Computed values

Q: What does r²SCAN+U give for cubic rubidium nickel fluoride (Pm-3m, #221)?
A: The formation energy is -2.6 eV/atom.

Q: What does r²SCAN give for YCu$_2$Si$_2$ (I4/mmm, #139)?
A: The formation energy is -0.6 eV/atom.

Task: estimate the r²SCAN result for TiCu3Al (Cmcm).
Answer: formation energy -0.3 eV/atom

Q: What does PET-OMAD-S (machine-learned potential) give for Ti$_4$C (I4$_1$/amd, #141)?
A: The formation energy is -0.3 eV/atom.

Task: estimate the PET-OMat-S (machine-learned potential) result for ordered Cr$_2$Al$_{0.5}$Ga$_{0.5}$ (P4/mmm, #123) (1/1 superlattice).
Answer: formation energy -0.1 eV/atom

Q: What does r²SCAN give for RuIr2Si2 (P-6m2)?
A: The formation energy is -0.2 eV/atom.

Q: What does r²SCAN give for W$_2$Ni$_5$Ir$_2$ (P-1, #2)?
A: The formation energy is -0.1 eV/atom.

Q: What does SCAN give for NaZnP (P-6m2, #187)?
A: The formation energy is -0.5 eV/atom.

Task: estimate the r²SCAN+rVV10 result for VCu$_6$In (P4/mmm, #123) (remark: not the ground state).
Answer: formation energy 0.1 eV/atom

Q: What does rVV10 give for dithallium tritelluride (Cc, #9)?
A: The formation energy is -0.1 eV/atom.
When Tl2Te3 (C2/c) is measured, the formation enthalpy is -90.2 kJ/mol (at 298 K, by electromotive force measurements).

Q: What does r²SCAN give for KSeF5 (Pnma)?
A: The formation energy is -2.2 eV/atom.

Q: What does PBEsol give for Zr8Rh2CuAg (Pmma) (2 + 2 superlattice)?
A: The formation energy is -0.3 eV/atom.